According to vdW-DF3-opt2, Na2Ga2GeS6 in Fdd2, No. 43 has a volume of 23 Å³ per atom. Measurements on it find a volume of 23.31 Å³/atom (293 K, diffraction).
According to r²SCAN+rVV10 shifted to the HSE06 gap, C12H16INO2S in P21, No. 4 has a refractive index at 589 nm (along b) of 1.69, a refractive index at 589 nm (at 4° from c) of 1.81 and a refractive index at 589 nm (nearly perpendicular to the bc plane) of 1.83.
According to r²SCAN+U shifted to the HSE06 gap, CuNiAlF6 in P-31c, No. 163 has an onset of direct absorption at 1 per μm of 3.05 eV, a calculated onset above band gap of 0.01 eV, an onset of direct absorption at 10 per μm of 3.06 eV, a direct absorption at 589 nm of 0.00 per μm and an efficiency of an ideal solar cell 0.5 μm thick by direct absorption of 3.3 %.
According to r2SCAN, the (010) surface of La2W3O12 in C2/c (ending in 4 O over 2 O, from the bulk band edges) has a surface electron affinity of 3.5 eV.
At the r2SCAN level, Mn2Ni3Zn in P4/mmm, No. 123 shows a net magnetic moment of 1.6 μB per atom.
At the PBEsol level, Ru3Al5 in Amm2, No. 38 (remark: without LO-TO splitting) shows a highest zone-center phonon frequency of 417 cm⁻¹.
At the r²SCAN+rVV10 level, K2Mg3Cl8 in C2/m shows a rms displacement along one axis at 298 K (K) of 0.156 Å, a rms displacement along one axis at 298 K (Mg) of 0.131 Å and a rms displacement along one axis at 298 K (Cl) of 0.140 Å.
According to r²SCAN+rVV10 with HSE06 band edges, a hexagonal Ru(0001) contact on tetragonal Ba4As2O(110) (remark: this method failed a lab check: a barrier's change between two metals on one substrate) has an electron barrier of 0.790 eV and a hole barrier of 0.342 eV.
At the r2SCAN level, Sr7Ru4O19 in C2/m, No. 12 shows a mean on site force constant (Sr) of 90 N/m, a mean on site force constant (Ru) of 579 N/m and a mean on site force constant (O) of 170 N/m.
At the r2SCAN level, PmHTe in P-6m2, No. 187 shows a mean Bader charge (Pm) of 1.74 e, a mean Bader charge (H) of -0.62 e and a mean Bader charge (Te) of -1.12 e.
At the WC level, Hf2Nb2PdIn in Pm, No. 6 shows a calculated band gap of 0.0 eV.
At the r²SCAN+rVV10 level, C24H26N4Ni2O16 in P-1, No. 2 shows a shear modulus of 7.0 GPa, a Young's modulus of 18.8 GPa, a Poisson ratio of 0.34, a density of 1.83 g/cm³, a hydrostatic bulk modulus of 15.1 GPa and a universal anisotropy index of 6.9.
According to HSE06, a niobium dopant on a hafnium site (Nb_Hf) in ScHfPt4Al2 in P-6m2, No. 187 (1 out of 4) has a density of states within about 0.4 eV of the Fermi level of 0.384 states/eV per atom.
According to r²SCAN with HSE06 band edges, Nb on W's site in YWN3 in C2/c (remark: further charges may be stable) has a transition level above valence band (+3/-1) of 0.97 eV and a transition level below conduction band (+3/-1) of 2.40 eV.
According to PBEsol, Nb2Co3Cu in R-3m, No. 166 (+1% (10-10) biaxial strain) has a volume of 13 Å³ per atom.
At the r2SCAN level, VMn4Ga in C2/m, No. 12 shows a shear modulus of 60.4 GPa, a Young's modulus of 148 GPa, a Poisson ratio of 0.23, a density of 6.58 g/cm³, a hydrostatic bulk modulus of 90.3 GPa and a universal anisotropy index of 2.3.
According to r2SCAN, Li3LaU2Se6 in C2/m, No. 12 has a nearest neighbours (Li–Se) of 2.83 Å, a nearest neighbours (U–Se) of 2.94 Å and a nearest neighbours (La–Se) of 3.00 Å.
At the r²SCAN + spin-orbit coupling level, TbRuAsO in P4/nmm (remark: The undoped crystal's own electrons and holes change the coefficient by 10 μV/K or more up to 10²¹ per cm³ at 300 K, up to 10²¹ at 600 K and up to 10²¹ at 900 K, and the second set's often at heavier doping and lower temperature too. Those values hang on the overlap, and on giving electrons and holes the same relaxation time. r2SCAN can close a real gap. In the DFT code and without spin-orbit coupling, HSE06 gives these bands no gap) shows a undoped conductivity over relaxation time (300 K) of 150 ×10¹⁸ per Ω m s, a undoped conductivity over relaxation time (600 K) of 150 ×10¹⁸ per Ω m s and a undoped conductivity over relaxation time (900 K) of 150 ×10¹⁸ per Ω m s.
At the PBEsol level, MgVRh2 in Fm-3m, No. 225 shows a bulk modulus of 192 GPa.
According to r²SCAN+rVV10, SiO2(001) [P41212] covered by rhombohedral BaNiF6(10-10) has a shortest distance across of 1.65 Å.
According to r2SCAN, ZrPtSi in Pnma, No. 62 has an electrons per atom (filled shells, Zr 4d) of 3.1, a band centre from the Fermi level (filled shells, Zr 4d) of -2.67 eV, an electrons per atom (filled shells, Pt 5d) of 8.9, a band centre from the Fermi level (filled shells, Pt 5d) of -4.49 eV, an electrons per atom (filled shells, Si 3p) of 3.0 and a band centre from the Fermi level (filled shells, Si 3p) of -4.03 eV.
According to r2SCAN, Mg2OSe in Pmmn has a formation energy of -2.2 eV per atom.
At the HISS level, HfZr3C4 in Cmmm shows a volume of 13 Å³ per atom.
According to r²SCAN + spin-orbit coupling, free holes in high-pressure orthorhombic FeP4 (remark: The undoped crystal's own electrons and holes change the coefficient by 10 μV/K or more up to 10¹⁸ per cm³ at 900 K, and the second set's often at heavier doping and lower temperature too. Those values hang on the gap, and on giving electrons and holes the same relaxation time. r2SCAN usually makes a gap too narrow. HSE06 gives these bands a gap of 1.81 eV) has a highest power factor over relaxation time (300 K) of 12 ×10¹⁰ W/(m K² s), a highest power factor over relaxation time (600 K) of 29 ×10¹⁰ W/(m K² s) and a highest power factor over relaxation time (900 K) of 42 ×10¹⁰ W/(m K² s).